According to MACE-MPA-0 (machine-learned potential), CoPt4Ni in P4/mmm (+2.25% uniaxial strain along [100]) has a volume of 14 Å³/atom.
At the MACE-MPA-0 (machine-learned potential) level, tetragonal CuNa2PS4 in I-42m shows a volume of 22 Å³/atom.
According to DFT (LDA), tetragonal USbS in P4/nmm has a volume of 21 Å³/atom.
According to r2SCAN+rVV10, tetragonal HgCs2GeTe4 in I-42m has a volume of 38 Å³/atom.
According to DFT-r2SCAN, orthorhombic magnesium zirconium antimonide (MgZrSb) in Pnma has a volume of 24 Å³/atom.
At the r2SCAN+U level, monoclinic nickel(II) arsenate shows a volume of 11 Å³/atom. In experiments on Ni3(AsO4)2 (P21/c), the volume is 10.79 Å³/atom (diffraction).
At the DFT-r2SCAN level, rhombohedral PbNpP2O8 in R-3 shows a volume of 13 Å³/atom.
According to DFT-PBEsol, InAlSb2 in P3m1 has a volume of 32 Å³/atom.
According to r2SCAN+rVV10, triclinic AgC3N2H6S in P-1 has a volume of 11 Å³/atom. Measurements on AgC3N2H6S (P-1) find a volume of 11.31 Å³/atom (293 K, diffraction).
According to DFT-r2SCAN, orthorhombic TaV2Sn intermetallic in Ama2 has a volume of 17 Å³/atom.
At the r2SCAN+rVV10 level, triclinic C7H6AgF3N2O2 in P-1 shows a volume of 10 Å³/atom. As measured, C7H6AgF3N2O2 (P-1) has a volume of 10.90 Å³/atom (293 K, diffraction).